At the r2SCAN+D4 level, W2O3I4 (C2/m) (remark: the magnetic order is undecided) shows a largest atomic magnetic moment of 0.05 μB, a volume magnetization μ0M of 0.01 T, an absolute spin polarisation at the Fermi level of 3 % and a ferromagnetic stabilization energy relative to the lowest competing magnetic order of -5 meV per magnetic atom.
At the EAM (force field) level, AgPt7 (Fm-3m) shows a compression modulus of 273 GPa.
At the r2SCAN level, MgPH (C2) shows an E(VB) − E(VB−1) of 0.01 eV.
At the r2SCAN level, MgRh4Zn2In (P4/mmm) shows a ratio of absorption cross-section to particle volume for a small sphere suspended in water at wavelengths of 400 to 700 nm of 20 μm²/μm³ and a ratio of absorption cross-section to particle volume for a small sphere suspended in water at wavelengths of 700 to 1350 nm of 7.9 μm²/μm³.
At the AMSET without the carriers' screening of phonons (r2SCAN's bands fitted to HSE06's, with spin-orbit coupling) level, wurtzite AlSb (temperature: 900, bands: hse06, carriers: electrons, doping: 19) shows a fraction of electron scattering due to polar phonons in the pure crystal at 900 K of 54 %, a Fröhlich scattering rate for electrons in the pristine material at 900 K of 37.4 per ps, an AMSET n-type conductivity at 900 K for n = 10¹⁹ cm⁻³ of 94 S/cm and an AMSET thermopower at n = 10¹⁹ cm⁻³ and T = 900 K of -516 μV K⁻¹.
According to a dielectric-dependent hybrid+SOC, the CaSnxTi1−xO3 (x = 0.25)/KNbO3 interface on a (001) GdScO3 substrate (remark: this method failed a lab check: barrier for electrons) has a barrier height for electrons going from the first layer to the second layer of -0.963 eV.
According to HSE06+D3(BJ), Lu2OIBr (C2/m) has a computed minimum vertical band gap of 0.594 eV.
At the r2SCAN level, CaPd3P (Aea2) shows a Ca 3d contribution to N(EF) in states per eV per Ca atom of 0.15, a Pd 4d contribution to N(EF) in states per eV per Pd atom of 0.20 and a P 3p contribution to N(EF) in states per eV per P atom of 0.34.
According to r2SCAN, a SnBeCu2Te4(110) slab (I-42m) has a γ_surf of 0.39 J/m2.
At the r2SCAN level, Sn4RhNiSr2 (Amm2) shows an average Bader volume of Sr of 19.9 Å³, an average Bader volume of Ni of 17.7 Å³, an average Bader volume of Rh of 23.2 Å³ and an average Bader volume of Sn of 28.2 Å³.
At the r2SCAN+rVV10 level, Pm-3m KTaO3(110) on Pnma LaGaO3(100) shows an interface separation energy of 3.08 J/m2, a minimum interfacial distance of 1.96 Å and an interface dipole of -1.29 eV.
At the HSE06 level, MnMgCa2Se4 (P2/m) shows a computed min. direct gap of 2.98 eV.
At the DD-PBE0 level, C28H30O2S2 (P-1) (under 3 GPa) shows a computed minimum vertical band gap of 2.090 eV.
According to r2SCAN+rVV10, the tetragonal Zr2Ni(211)/cubic Mg2Sn(110) interface (remark: this method failed a lab check: work of separation) has an interface separation energy of 2.19 J/m2.
At the rVV10 level, a neutral Sn vacancy (V(Sn)) (site 3 of 3) in Zn2Sn3MgO6 (Cm) (pure-element reservoirs, 24-atom supercell) shows an energy of formation of 4.08 eV.
According to r2SCAN, In2Ni7Ca3 (R-3m) has a number of 3d electrons per nickel atom in filled states of 9.0, a barycentre of the filled part of the Ni 3d band referenced to the Fermi energy of -1.54 eV, a number of 5s electrons per indium atom in filled states of 1.3, a barycentre of the filled part of the In 5s band referenced to the Fermi energy of -6.24 eV, a number of 5p electrons per indium atom in filled states of 2.6 and a barycentre of the filled part of the In 5p band referenced to the Fermi energy of -3.44 eV.
As measured, Ga2MnSe4 (defective chalcopyrite, I-4) has a band gap of 2.67 eV (single crystal, 0 K, temperature-dependent optical absorption). According to HSE06, Ga2MnSe4 (P-42m) has a computed energy band gap of 1.84 eV.
Measurements on unstrained GaTe (C2/m) find a volume of 29.94 Å³/atom (diffraction). According to optB88-vdW, rock-salt GaTe (Fm-3m) (-3% uniaxial strain along [111]) has an atomic volume of 25.8 Å3/atom.
According to r2SCAN, NbRhSb (F-43m) has a volume magnetization μ0M of 0.19 T and a spin polarization ratio at the Fermi level of 85 %.
At the r2SCAN+rVV10 shifted to the HSE06 gap level, CuTa2F12 (P-1) shows an optical absorption edge at 1 μm⁻¹ (direct transitions only) of 7.62 eV, a computed E_onset − Eg of 2.64 eV, an optical absorption edge at 10 μm⁻¹ (direct transitions only) of 8.14 eV, a direct absorption coefficient at 589 nm of 0.00 per μm and an ideal solar cell efficiency η (thickness L = 0.5 μm, direct absorption) of 0.0 %.
According to r2SCAN+rVV10, the CdSb-type ZnAs(010)/orthorhombic LaGaO3(100) interface has an interface separation energy of 1.15 J/m2, a minimum interfacial distance of 1.95 Å and an interface dipole of 0.75 eV.
According to r2SCAN+U+rVV10, Ga2MnBr6Cl2 (C2/m) has a hole effective mass along b of 1.9 mₑ and a hole mass 18° off [10−1] of 5.2 mₑ.
According to r2SCAN+SOC, Ga2TeSe4 (I4/m) has an intrinsic S at T = 900 K (DOS scattering model) of -588 μV K⁻¹.
According to WC, InNiAu (F-43m) has a mean density of states in a window of roughly ±0.2 eV centred on EF of 0.681 states/eV per atom and a mean carrier speed at the Fermi energy of 6.210 10⁵ m/s.